Q: What does hybrid DFT (HSE06) give for LaCuOS (P4/nmm)?
A: The theoretical band gap is 2.9 eV.
As measured, it has a band gap of 3.14 eV (tetragonal layered LaCuOS-type, powder, optical absorption edge).

Q: What does hybrid DFT (HSE06) give for NaZnGaF6 (P-31c)?
A: The theoretical band gap is 7.5 eV.

Task: estimate the r2SCAN0 result for GaAlAs2 (P3m1) (+1% equibiaxial strain in (0001)).
Answer: theoretical band gap 2.3 eV

Task: estimate the hybrid DFT (HSE06) result for BaNi4O8 (R-3m) (remark: doubtful).
Answer: theoretical band gap 1.4 eV

Q: What does hybrid DFT (HSE06) give for SiO2 (Fd-3m)?
A: The theoretical band gap is 7.2 eV.
In experiments on SiO2 (amorphous, fused silica), the band gap is 9.0 eV (298 K).

Task: estimate the PBEsol+DMFT result for SrCu3O4 (Cmmm) ([010] axis strained by -1.5%, remaining dimensions unchanged).
Answer: theoretical band gap 0.0 eV

Q: What does hybrid DFT (HSE06) give for RbMgP (P4/nmm) (constrained to the KMgP lattice)?
A: The theoretical band gap is 2.4 eV.

Q: What does hybrid DFT (HSE06) give for Cs2RbCu2F7 (I4/mmm)?
A: The theoretical band gap is 2.9 eV.

Task: estimate the hybrid DFT (HSE06) result for RbTlO2 (R-3m).
Answer: theoretical band gap 2.0 eV

Q: What does LC-ωPBE give for Cs2AgBiBr6 double perovskite (geometry from r2SCAN plus rVV10 nonlocal correlation)?
A: The theoretical band gap is 6.4 eV.
Experimentally, it has a band gap of 1.95 eV (double perovskite).

Task: estimate the DFT-PBEsol result for Cr5Al (C2/m).
Answer: theoretical band gap 0.0 eV

Q: What does B1WC give for Rb3CoH6 (Fm-3m) (+2.4% equibiaxial strain in (111))?
A: The theoretical band gap is 3.8 eV.

Task: estimate the hybrid DFT (HSE06) result for Mn2GaB6 (R-3m).
Answer: theoretical band gap 0.0 eV

Task: estimate the HSE06+D3(BJ) result for HfZr2TiTe8 (P2/m) (under 2 GPa).
Answer: theoretical band gap 0.0 eV

Q: What does EV93 give for NbSi2C3 (P3m1)?
A: The theoretical band gap is 0.0 eV.

Task: estimate the GAM result for Ca8Co (Fm-3m).
Answer: theoretical band gap 0.0 eV